First-principles data

Be2Y2SiO7 (space group P21, monoclinic) by r2SCAN+U ΔSCF, scaled to measurement => predicted lowest Ce³⁺ 4f → 5d excitation energy 3.23 eV
N-melilite (Y2Si3O3N4) by PBEsol ΔSCF, scaled to measurement => predicted lowest Ce³⁺ 4f → 5d excitation energy 2.84 eV
CaHfP2O8 (space group C2/m, monoclinic) by r2SCAN+U ΔSCF, scaled to measurement => predicted lowest Ce³⁺ 4f → 5d excitation energy 4.10 eV
alpha-AlBaF5 by r2SCAN+U ΔSCF, scaled to measurement => predicted lowest Ce³⁺ 4f → 5d excitation energy 4.87 eV
Gd3Si6N11 (space group P4bm, tetragonal) by PBEsol ΔSCF, scaled to measurement => predicted lowest Ce³⁺ 4f → 5d excitation energy 2.34 eV
Al3BaLiN4 (space group P42/m, tetragonal) by r2SCAN+U ΔSCF, scaled to measurement => predicted lowest Ce³⁺ 4f → 5d excitation energy 2.15 eV